Computed values

compound; space group; system; theory; result; observed
Y3TiO; Pm-3m; -; PBEsol+DMFT; γ 16.630 mJ/(mol K²); -
A15 Mo3Sn; Pm-3n, No. 223; -; r2SCAN; "lowest optical-branch frequency at the BZ center (negative for an imaginary mode) 105.0 1/cm; average linear thermal expansion coefficient at 300 K 6.465 ppm/°C; Grüneisen γ(300 K) 1.888; C_p at 300 K 95.88 J/(mol K); entropy at 298.15 K 122.24 J/(mol K)"; -
BiNbNiSe3; P21/m; -; r2SCAN; "energy above hull (E_hull) 90 meV/atom; cohesive energy of the solid 4.05 eV per atom; electronic DOS g(E_F) 0.38 per eV per atom; unenhanced Sommerfeld coefficient γ 5.40 mJ/(mol K²); theoretical density 6.79 g cm⁻³; formation energy per atom including spin-orbit coupling -0.568 eV per atom"; -
ScFeGe; P-62m, No. 189; -; r2SCAN; "vib. entropy (50 K) 5.7 J/(mol K); vib. entropy (100 K) 24.9 J/(mol K); vib. entropy (200 K) 62.7 J/(mol K); vib. entropy (298 K) 89.4 J/(mol K); vib. entropy (600 K) 139.8 J/(mol K); vib. entropy (1000 K) 177.6 J/(mol K)"; -
Rh8Sn; I4/mmm; -; PBEsol+DMFT; γ 50.679 mJ/(mol K²); -
Sr3BN3; P4/mmm, No. 123; -; r²SCAN, harmonic; "high-to-low edge ratio of the lowest-lying vibrational band gap at the r2SCAN level (1 if no gap opens) 1.09; zero-point vibrational energy (ZPVE) from the r2SCAN meta-GGA 64.5 meV/atom; harmonic vibrational entropy at 298 K from r2SCAN 177.1 J/(mol K)"; -
K4Y3ThS8; R-3m, No. 166; -; r²SCAN+rVV10; "energy above hull (E_hull) 25 meV/atom; cohesive energy of the solid 5.11 eV per atom; electronic DOS g(E_F) 0.30 per eV per atom; unenhanced Sommerfeld coefficient γ 11.2 mJ/(mol K²); theoretical density 3.67 g cm⁻³; formation energy per atom including spin-orbit coupling -2.131 eV per atom"; -
Sr4AuGa3; Pmm2, No. 25; -; r2SCAN; "energy above hull (E_hull) 46 meV/atom; cohesive energy of the solid 2.93 eV per atom; electronic DOS g(E_F) 0.79 per eV per atom; unenhanced Sommerfeld coefficient γ 14.88 mJ/(mol K²); theoretical density 5.10 g cm⁻³; formation energy per atom including spin-orbit coupling -0.542 eV per atom"; -
Y2Zn; I4/mmm, No. 139; -; r2SCAN; "energy above hull (E_hull) 28 meV/atom; cohesive energy of the solid 3.48 eV per atom; electronic DOS g(E_F) 0.81 per eV per atom; unenhanced Sommerfeld coefficient γ 5.70 mJ/(mol K²); theoretical density 5.11 g cm⁻³"; -
Cd4Te3S; Pmn21, No. 31; -; r²SCAN+rVV10; "constant-volume heat capacity at 50 K 97.6 J/(mol K); constant-volume heat capacity at 100 K 152.8 J/(mol K); constant-volume heat capacity at 200 K 184.8 J/(mol K); constant-volume heat capacity at 298 K 192.8 J/(mol K); constant-volume heat capacity at 600 K 197.6 J/(mol K); constant-volume heat capacity at 1000 K 199.2 J/(mol K)"; -
BaLa2Rh9; R-3m, No. 166; -; r2SCAN; "cohesive energy of the solid 5.30 eV per atom; electronic DOS g(E_F) 0.97 per eV per atom; unenhanced Sommerfeld coefficient γ 27.5 mJ/(mol K²); theoretical density 10.1 g cm⁻³"; -
Ta2O5; C2/c; -; r²SCAN, harmonic; "high-to-low edge ratio of the lowest-lying vibrational band gap at the r2SCAN level (1 if no gap opens) 1; zero-point vibrational energy (ZPVE) from the r2SCAN meta-GGA 67.7 meV/atom; harmonic vibrational entropy at 298 K from r2SCAN 144.2 J/(mol K)"; Ta2O5 (β): standard entropy = 143.1 J/(mol K) (298 K)
Co2Ga3; I4/mmm, No. 139; double counting: fixed, bands: pbesol, kelvin: 600; PBEsol+DMFT at 600 K with a fixed double counting; "magnetic-ion PDOS normalized to the total DOS at the poorer DMFT gap edge (0 when the gap is absent or determined by a wide band) 0.00 %; electronic heat capacity coefficient by DMFT 19.5 mJ/(mol K²)"; -
V2Sn3S2Se8; P3m1, No. 156; -; PBEsol+DMFT; γ 110.28 mJ/(mol K²); -
Ti10NiSb5; I422; -; r2SCAN; "energy above hull (E_hull) 0.0 meV/atom; cohesive energy of the solid 4.58 eV per atom; electronic DOS g(E_F) 0.69 per eV per atom; unenhanced Sommerfeld coefficient γ 25.9 mJ/(mol K²); theoretical density 6.70 g cm⁻³; formation energy per atom including spin-orbit coupling -0.567 eV per atom"; -
Ta2Mn; I4/mcm, No. 140; -; PBEsol+DMFT; γ 14.037 mJ/(mol K²); -
Ni2Sn3; P63/mmc, No. 194; -; PBEsol; "lowest optical-branch frequency at the BZ center (negative for an imaginary mode) 65.43 1/cm; average linear thermal expansion coefficient at 300 K 13.06 ppm/°C; Grüneisen γ(300 K) 1.955; C_p at 300 K 123.40 J/(mol K); entropy at 298.15 K 186.65 J/(mol K)"; -
Ti2FeCo; P4/mmm; -; r2SCAN; "energy above hull (E_hull) 2 meV/atom; cohesive energy of the solid 5.01 eV per atom; electronic DOS g(E_F) 0.44 per eV per atom; unenhanced Sommerfeld coefficient γ 4.12 mJ/(mol K²); theoretical density 6.59 g cm⁻³"; -
CuZn2AlTe4; I-42m, No. 121; -; r²SCAN+rVV10, harmonic; "high-to-low edge ratio of the lowest-lying vibrational band gap at the r2SCAN level (1 if no gap opens) 1.05; zero-point vibrational energy (ZPVE) from the r2SCAN meta-GGA 26.9 meV/atom; harmonic vibrational entropy at 298 K from r2SCAN 310.4 J/(mol K)"; -
Mo2CoGe; F-43m, No. 216; cell parameters taken from Fe2CoGe; PBEsol+DMFT; γ 13.140 mJ/(mol K²); -
Ga2Al3P5; C2; -; PBEsol; "lowest optical-branch frequency at the BZ center (negative for an imaginary mode) 115.7 1/cm; average linear thermal expansion coefficient at 300 K 3.500 ppm/°C; Grüneisen γ(300 K) 0.526; C_p at 300 K 211.4 J/(mol K); entropy at 298.15 K 232.2 J/(mol K)"; -
Pd2Pt6Al; P42/mnm, No. 136; -; r2SCAN; "energy above hull (E_hull) 2 meV/atom; cohesive energy of the solid 5.45 eV per atom; electronic DOS g(E_F) 0.99 per eV per atom; unenhanced Sommerfeld coefficient γ 20.97 mJ/(mol K²); theoretical density 17.45 g cm⁻³; formation energy per atom including spin-orbit coupling -0.338 eV per atom"; -
NiSi; Pmmn, No. 59; -; PET-OMAD-S (machine-learned potential); "lowest optical-branch frequency at the BZ center (negative for an imaginary mode) 181.8 1/cm; average linear thermal expansion coefficient at 300 K 13.99 ppm/°C; Grüneisen γ(300 K) 2.230; C_p at 300 K 44.98 J/(mol K); entropy at 298.15 K 47.96 J/(mol K)"; NiSi (Pnma): linear thermal expansion coefficient = 12 10⁻⁶/K (approximate average for polycrystalline thin film), heat capacity = 45.63 J/(mol K) (293 K), standard entropy = 47.58 J/(mol K) (298.15 K, adiabatic calorimetry)
infinite-layer SrCuO2; P4/mmm; +2.25% shear strain between [110] and [001]; PBEsol+DMFT; γ 2.808 mJ/(mol K²); -